{"formula": "BaAg2SiS4", "sg": "I222, no. 23", "xc": "DFT-HSE06", "remark": "doubtful", "theoretical direct band gap [eV]": 2.625, "hole effective mass (harmonic mean over directions) [m₀]": 0.519, "experiment": "BaAg2SiS4 (I-42m): smallest direct gap 2.7 eV (powder, diffuse reflectance)"}
{"formula": "NiScTeO6", "sg": "P42nm", "xc": "DFT-HSE06", "theoretical E_g (direct) [eV]": 1.88, "theoretical SOC-corrected band gap [eV]": 1.86}
{"formula": "B2 TiRu", "sg": "Pm-3m", "xc": "PET-OMat-S (machine-learned potential)", "compression modulus [GPa]": 206}
{"formula": "CuInZrSeS2", "sg": "Cmcm, no. 63", "xc": "DFT-r2SCAN", "remark": "without LO-TO splitting", "highest phonon wavenumber at q = 0 (without LO–TO splitting) [cm⁻¹]": 301}